{"compound": "Ag3(SO4)F", "space_group": "P-43m", "system": "holes", "method": "HSE06 + SOC", "S (600 K, doping 1e+18 cm⁻³) [μV/K]": 736, "S (600 K, doping 1e+19 cm⁻³) [μV/K]": 538, "S (600 K, doping 1e+20 cm⁻³) [μV/K]": 342, "S (600 K, doping 1e+21 cm⁻³) [μV/K]": 171}
{"compound": "monazite-type CaSeO4", "space_group": "P21/c, No. 14", "system": "neutral vacancy on the Ca sublattice, supercell size: 24 atoms", "method": "mTASK", "total magnetization of the cell [μB]": 2, "largest atomic spin magnetic moment [μB]": 0.583}
{"compound": "Ca1 Hf1 Sb3 Zn1", "space_group": "P21/m, No. 11", "method": "r2SCAN+rVV10", "CIELAB lightness": 71, "CIELAB red-green coordinate a*": 0.00, "b* (CIELAB color)": -1, "chroma C*": 1}
{"compound": "Mn2SnSe4", "space_group": "Pnma", "method": "r2SCAN+rVV10", "average second-order on-site IFC of Mn atoms [N/m]": 62, "average second-order on-site IFC of Sn atoms [N/m]": 198, "average second-order on-site IFC of Se atoms [N/m]": 105}
{"compound": "Ce1 Cu1 Si1", "space_group": "P63/mmc, No. 194", "method": "AM05+SOC", "average DOS within approximately ±0.4 eV of the Fermi level [states/eV per atom]": 2.763, "largest atomic spin magnetic moment [μB]": 0.552, "maximum on-site orbital magnetic moment (absolute value) [μB]": 0.335, "measured": "ordered moment = 1.25 μB (polycrystal, for Ce, 2.5 K, neutron powder diffraction)"}
{"compound": "Al2 Cr3 Cu1 Se8", "space_group": "R3m, No. 160", "method": "r²SCAN", "1D u_rms(Cu) at 0 K [Å]": 0.049, "1D u_rms(Al) at 0 K [Å]": 0.052, "1D u_rms(Cr) at 0 K [Å]": 0.042, "1D u_rms(Se) at 0 K [Å]": 0.040}
{"compound": "VGaF6", "space_group": "R-3", "system": "+2.25% biaxial strain in the (0001) plane", "method": "r²SCAN", "average volume per atom [Å³ per atom]": 12.4}
{"compound": "Ga1 Nb1 O6 Sr2", "space_group": "I4/m, No. 87", "method": "Boltzmann equation in the hybrid HSE06", "κ_C/(κ_P + κ_C) at 300 K (phonon BTE, HSE06) [%]": 15.77, "lattice thermal conductivity anisotropy ratio κ_max/κ_min at 300 K (BTE, HSE06)": 1.22, "lowest directional lattice thermal conductivity at 300 K from the Boltzmann transport equation with HSE06 [W/(m·K)]": 3.69, "mean relative phonon linewidth at 300 K (BTE, HSE06) [%]": 3.53, "κ_l,avg (HSE06, T = 300 K) [W/(m·K)]": 3.96}